Calculated properties

r²SCAN run on Cu2Sn3 (P63/mmc, No. 194) (remark: metallic, and in good metals electrons carry most of the heat) finished: bulk over shear modulus = 2.95, longitudinal sound speed = 3.82 km/s, transverse sound speed = 1.85 km/s, mean sound speed = 2.08 km/s, Debye temperature = 225 K, minimum lattice thermal conductivity = 0.56 W/(m K)
r²SCAN run on AuCa2NPd (P4/mmm, No. 123) (remark: metallic, and in good metals electrons carry most of the heat) finished: bulk over shear modulus = 1.97, longitudinal sound speed = 4.42 km/s, transverse sound speed = 2.43 km/s, mean sound speed = 2.71 km/s, Debye temperature = 303 K, minimum lattice thermal conductivity = 0.73 W/(m K)
r²SCAN run on Al4Ga3Nb2 (C2/m, No. 12) (remark: metallic, and in good metals electrons carry most of the heat) finished: bulk over shear modulus = 1.75, longitudinal sound speed = 6.01 km/s, transverse sound speed = 3.42 km/s, mean sound speed = 3.80 km/s, Debye temperature = 449 K, minimum lattice thermal conductivity = 1.1 W/(m K)
r²SCAN run on Al8NbSc3 (R3m, No. 160) (remark: metallic, and in good metals electrons carry most of the heat) finished: bulk over shear modulus = 1.17, longitudinal sound speed = 8.07 km/s, transverse sound speed = 5.10 km/s, mean sound speed = 5.61 km/s, Debye temperature = 646 K, minimum lattice thermal conductivity = 1.5 W/(m K)
r²SCAN run on Cu2InTi2 (P4/mbm, No. 127) (remark: metallic, and in good metals electrons carry most of the heat) finished: bulk over shear modulus = 1.81, longitudinal sound speed = 5.56 km/s, transverse sound speed = 3.14 km/s, mean sound speed = 3.49 km/s, Debye temperature = 416 K, minimum lattice thermal conductivity = 1.1 W/(m K)
r2SCAN+rVV10 run on Bi2Te3 (C2/m, No. 12) finished: bulk over shear modulus = 1.83, longitudinal sound speed = 2.37 km/s, transverse sound speed = 1.33 km/s, mean sound speed = 1.48 km/s, Debye temperature = 134 K, minimum lattice thermal conductivity = 0.26 W/(m K) [measured: Bi2Te3 (R-3m): longitudinal speed of sound = 2.8 km/s (polycrystal, 300 K, resonant ultrasound), transverse speed of sound = 1.55 km/s (polycrystal, 300 K, resonant ultrasound), mean speed of sound = 1.778 km/s (continuous-wave resonance), Debye temperature = 165 K (from elastic constants, ultrasound)]
r²SCAN run on CaGa2SiN4 (I-42m) finished: bulk over shear modulus = 2.11, longitudinal sound speed = 7.49 km/s, transverse sound speed = 4.04 km/s, mean sound speed = 4.50 km/s, Debye temperature = 591 K, minimum lattice thermal conductivity = 1.7 W/(m K)
r2SCAN+U run on As2NiO7Zn (P21/c, No. 14) finished: bulk over shear modulus = 2.59, longitudinal sound speed = 6.01 km/s, transverse sound speed = 3.03 km/s, mean sound speed = 3.40 km/s, Debye temperature = 441 K, minimum lattice thermal conductivity = 1.3 W/(m K)
r²SCAN run on F6KRh (R-3, No. 148) finished: bulk over shear modulus = 1.86, longitudinal sound speed = 3.07 km/s, transverse sound speed = 1.71 km/s, mean sound speed = 1.91 km/s, Debye temperature = 234 K, minimum lattice thermal conductivity = 0.61 W/(m K)
r²SCAN run on Ag2HfSn (P4/mmm) (remark: metallic, and in good metals electrons carry most of the heat) finished: bulk over shear modulus = 2.80, longitudinal sound speed = 3.81 km/s, transverse sound speed = 1.87 km/s, mean sound speed = 2.10 km/s, Debye temperature = 232 K, minimum lattice thermal conductivity = 0.58 W/(m K)
r²SCAN run on gasparite-(La) (AsLaO4) finished: bulk over shear modulus = 2.25, longitudinal sound speed = 5.53 km/s, transverse sound speed = 2.92 km/s, mean sound speed = 3.26 km/s, Debye temperature = 404 K, minimum lattice thermal conductivity = 1.1 W/(m K)
r²SCAN run on Ag2CaF8Ga (P2/m, No. 10) finished: bulk over shear modulus = 2.10, longitudinal sound speed = 3.18 km/s, transverse sound speed = 1.72 km/s, mean sound speed = 1.91 km/s, Debye temperature = 234 K, minimum lattice thermal conductivity = 0.62 W/(m K)
r²SCAN run on Ga3NbZr4 (I4/mcm, No. 140) (remark: metallic, and in good metals electrons carry most of the heat) finished: bulk over shear modulus = 2.21, longitudinal sound speed = 5.24 km/s, transverse sound speed = 2.79 km/s, mean sound speed = 3.11 km/s, Debye temperature = 346 K, minimum lattice thermal conductivity = 0.84 W/(m K)
r²SCAN run on KAuO2 (Cmcm) finished: bulk over shear modulus = 2.14, longitudinal sound speed = 3.16 km/s, transverse sound speed = 1.70 km/s, mean sound speed = 1.90 km/s, Debye temperature = 211 K, minimum lattice thermal conductivity = 0.51 W/(m K)
r²SCAN run on NiPtTaTi (P4mm, No. 99) (remark: metallic, and in good metals electrons carry most of the heat) finished: bulk over shear modulus = 2.54, longitudinal sound speed = 4.83 km/s, transverse sound speed = 2.46 km/s, mean sound speed = 2.75 km/s, Debye temperature = 332 K, minimum lattice thermal conductivity = 0.89 W/(m K)
r2SCAN+U run on Mg3Ni5O8 (R-3m, No. 166) finished: bulk over shear modulus = 1.64, longitudinal sound speed = 7.91 km/s, transverse sound speed = 4.59 km/s, mean sound speed = 5.09 km/s, Debye temperature = 722 K, minimum lattice thermal conductivity = 2.2 W/(m K)
r²SCAN run on Al4As4CdSe (R3m, No. 160) finished: bulk over shear modulus = 1.91, longitudinal sound speed = 5.36 km/s, transverse sound speed = 2.97 km/s, mean sound speed = 3.31 km/s, Debye temperature = 342 K, minimum lattice thermal conductivity = 0.76 W/(m K)
r²SCAN run on MgRh5Sc4 (P4/mmm, No. 123) (remark: metallic, and in good metals electrons carry most of the heat) finished: bulk over shear modulus = 2.16, longitudinal sound speed = 5.62 km/s, transverse sound speed = 3.01 km/s, mean sound speed = 3.36 km/s, Debye temperature = 396 K, minimum lattice thermal conductivity = 1.0 W/(m K)
r2SCAN+U run on A-site-ordered perovskite CaCu3Fe4O12 (Im-3, No. 204) (remark: metallic, and in good metals electrons carry most of the heat) finished: bulk over shear modulus = 2.09, longitudinal sound speed = 7.78 km/s, transverse sound speed = 4.21 km/s, mean sound speed = 4.69 km/s, Debye temperature = 651 K, minimum lattice thermal conductivity = 2.0 W/(m K)
r2SCAN+rVV10 run on Ba6Sb3As (P21/c) finished: bulk over shear modulus = 2.83, longitudinal sound speed = 2.84 km/s, transverse sound speed = 1.39 km/s, mean sound speed = 1.56 km/s, Debye temperature = 130 K, minimum lattice thermal conductivity = 0.24 W/(m K)
r²SCAN run on ZrCoRuIn (F-43m) finished: bulk over shear modulus = 1.81, longitudinal sound speed = 5.34 km/s, transverse sound speed = 3.01 km/s, mean sound speed = 3.35 km/s, Debye temperature = 394 K, minimum lattice thermal conductivity = 0.99 W/(m K)
r2SCAN+rVV10 run on La2Ge2Se (R-3m) (remark: metallic, and in good metals electrons carry most of the heat) finished: bulk over shear modulus = 2.57, longitudinal sound speed = 4.04 km/s, transverse sound speed = 2.05 km/s, mean sound speed = 2.29 km/s, Debye temperature = 231 K, minimum lattice thermal conductivity = 0.52 W/(m K)
r²SCAN run on CrMn2Ru5 (Cm, No. 8) (remark: metallic, and in good metals electrons carry most of the heat) finished: bulk over shear modulus = 1.89, longitudinal sound speed = 5.85 km/s, transverse sound speed = 3.26 km/s, mean sound speed = 3.63 km/s, Debye temperature = 454 K, minimum lattice thermal conductivity = 1.2 W/(m K)
r²SCAN run on Sc4Pt7Ga6 (Im-3m) (remark: metallic, and in good metals electrons carry most of the heat) finished: bulk over shear modulus = 1.80, longitudinal sound speed = 4.88 km/s, transverse sound speed = 2.76 km/s, mean sound speed = 3.07 km/s, Debye temperature = 359 K, minimum lattice thermal conductivity = 0.90 W/(m K)